* 2H-SnS$_{2}$ in P$\bar{3}$m1, no. 164: GGA-PBE (remark: from a calculation that gave no moduli) elastic constant C11 99.1 GPa, elastic constant C12 24.3 GPa, elastic constant C13 0.8 GPa, elastic constant C33 1.9 GPa, elastic constant C44 0.4 GPa, elastic constant C66 37.4 GPa; vs expt.: C33 = 39 GPa (2H (also labelled 1T), trigonal berndtite, single crystal, 295 K, rho*v_L^2 from time-domain Brillouin scattering velocity)
* BiSbO$_{4}$ in I4$_{1}$/a, no. 88: SevenNet-l3i5 (machine-learned potential) elastic constant C11 193.7 GPa, elastic constant C12 126.5 GPa, elastic constant C13 79.29 GPa, elastic constant C33 160.6 GPa, elastic constant C44 25.34 GPa, highest zone-centre vibration of the computed cell 658.5 cm⁻¹